Simulation summary

trigonal weberite Na₂MnCrF₇ was studied in r2SCAN+U, where its ΔEf equals -3.03 eV per atom. ordered Sr₀.₅Ca₀.₅Mg₂InO (P4/mmm) (2 + 2 superlattice) was studied in DFT (r2SCAN), where its ΔEf equals -1.15 eV per atom. Within r2SCAN+rVV10, C₂H₆Zn (P2₁/c) is found to have a V/N of 9.2 Å^3/atom. Measurements on it find a volume of 10.61 Å³/atom (150 K, diffraction). Cs2NpSe3 (C2/m) was studied in r2SCAN+rVV10 shifted to the HSE06 gap, where its principal refractive index at 589 nm (axis nearly normal to the ab plane) equals 2.36, its n(589 nm) at 40° from the a axis equals 2.76 and its n (λ = 589 nm, E at 40° to b) equals 2.78. P4/mmm CoPt(001) on Cmcm LaRh(010) was studied in r2SCAN+rVV10, where its ideal work of separation (W_sep) equals 2.90 J/m2, its shortest interfacial contact distance equals 2.78 angstrom and its work function difference (CoPt minus LaRh) equals 2.36 eV. Within DFT (r2SCAN), brannerite-type ZnV₂O₆ (remark: doubtful) is found to have a hole effective mass (harmonic mean over directions) of 1.258 m₀. Within r2SCAN+rVV10, Sr6PdPt (Amm2) is found to have an imaginary dielectric function ε2 (interband only) at 3 eV of 4.4 and an imaginary dielectric function ε2 (interband only) at 5 eV of 2.7. Within HISS+SOC, BaW₂Se₆ (C2/m) is found to have a minimum optical phonon frequency ω_min at the Γ point (imaginary modes negative) of 16.60 cm⁻¹. TiNiSn(110) [F4̄3m] grown on BaSnO₃(110) [Pm3̄m] was studied in r2SCAN+rVV10, where its ideal work of separation (W_sep) equals 2.67 J/m2, its shortest interfacial contact distance equals 1.84 angstrom and its interfacial dipole equals -0.156 eV. Within r2SCAN with HSE06 band edges, a gallium monovacancy (V_{Ga}) in MgGa₂SiN₄ (I4̄2m) is found to have a no. of unpaired e⁻ (charge -2) of 1 and a no. of unpaired e⁻ (charge -3) of 0.00. A (101)-oriented surface of ErCo₂B₂ (I4/mmm) (outermost layer B, subsurface Co) was studied in DFT (r2SCAN), where its work function φ equals 4.93 eV. Within hybrid DFT (HSE06), NaLiSn2F6 (R3) is found to have a minimum optical phonon frequency ω_min at the Γ point (imaginary modes negative) of 37.92 cm⁻¹.